Electron affinity
- dysprosium: 1.5 kJ/mol
- ytterbium: no stable anion
- lutetium: 23 kJ/mol
- hafnium: 17 kJ/mol